formula	symmetry	system	theory	remark	result	experiment
Li3TaO4	I4/mmm, no. 139	-	r2SCAN	-	first-order pressure coefficient of the electronic gap -8.9 meV/GPa; calculated ∂Eg/∂(ln V) 0.85 eV; calculated V(∂Eg^dir/∂V) -0.02 eV; bulk modulus 95.2 GPa	-
MnRu2Ga	R-3m, no. 166	+0.75% biaxial strain in the (10-10) plane	HSE12s	-	calculated energy band gap 0.00 eV	-
BaSrCaFeO6	F-43m	-	r2SCAN+U	-	logarithmic derivative of the magnetic moment with respect to volume 0.24; bulk modulus 121 GPa	-
SrPdPO6	P312, no. 149	-	r2SCAN	-	bulk modulus 123 GPa	-
La5Si3O	P63/mcm	-	r2SCAN	-	maximum ρλ over the transport axes 47.7 ×10⁻¹⁶ Ω m²	-
Ca2MgSbBi	Cmc21, no. 36	neutral magnesium monovacancy, 30-atom cell, from the pure elements	r2SCAN	-	E_f 2.19 eV	-
Ba4Au2Bi5	P2/m, no. 10	-	r2SCAN+rVV10	-	electronic density of states N(EF) with SO coupling 0.37 per eV per atom	-
Ca4Hf4O11	Pm, no. 6	-	HSE06 with spin–orbit coupling	-	Seebeck coefficient along the maximum-conductivity direction at zero doping and T = 900 K -353 uV/K; intrinsic Seebeck coefficient along the second most conductive axis at 900 K 585 uV/K; intrinsic thermopower along the third most conductive direction at 900 K 269 uV/K	-
CaAl2Ge2	P-3m1, no. 164	-	r2SCAN	-	V/N 21.5 A^3/atom	volume 21.68 Å³/atom (293 K, diffraction)
jokokuite (MnSO4·5H2O)	-	-	r2SCAN+U+rVV10	-	shear modulus G 15.5 GPa; E 41.0 GPa; lateral contraction ratio ν 0.32; ρ 2.20 g cm⁻³; bulk modulus 36.6 GPa; universal anisotropy index A^U 0.54	density 2.103 g/cm³ (288 K)
K2CdPb	Cmcm, no. 63	n-type conduction	HSE06 with spin–orbit coupling	-	highest power factor normalised by the relaxation time at 300 K 10 ×10¹⁰ W/(m K² s); highest power factor normalised by the relaxation time at 600 K 28 ×10¹⁰ W/(m K² s); highest power factor normalised by the relaxation time at 900 K 45 ×10¹⁰ W/(m K² s)	-
YRuGe	Pnma, no. 62	-	r2SCAN	-	interband ε2 averaged over 800–2500 nm 27	-
BiMgIn2O6	R3, no. 146	-	r2SCAN shifted to the HSE06 gap	-	static refractive index n(0) 2.42; ε_inf 5.88; real refractive index (589 nm) 2.19; zero-frequency electronic birefringence Δn(0) 0.232; optical birefringence at 589 nm 0.439; photon energy at which the direct absorption coefficient reaches 1 μm⁻¹ 1.17 eV	-
ordered In1.25Ga0.25Al0.5O3	P1, no. 1	-	PBEsol	-	direction-averaged optical dielectric constant 4.418; n_avg (long-wavelength limit, mean over directions) 2.102	-
59.4SiO2·14.3La2O3·26.3BaO glass	-	-	r2SCAN+rVV10	a learned potential made the glass	specific heat capacity in the harmonic approximation at 100 K 0.204 J/(g K); specific heat capacity in the harmonic approximation at 150 K 0.284 J/(g K); specific heat capacity in the harmonic approximation at 200 K 0.345 J/(g K); specific heat capacity in the harmonic approximation at 250 K 0.393 J/(g K); specific heat capacity in the harmonic approximation at 300 K 0.431 J/(g K); specific heat capacity in the harmonic approximation at 400 K 0.487 J/(g K)	-
C6H14O2S2	P-1, no. 2	-	r2SCAN+rVV10	-	E_form -0.26 eV/atom	-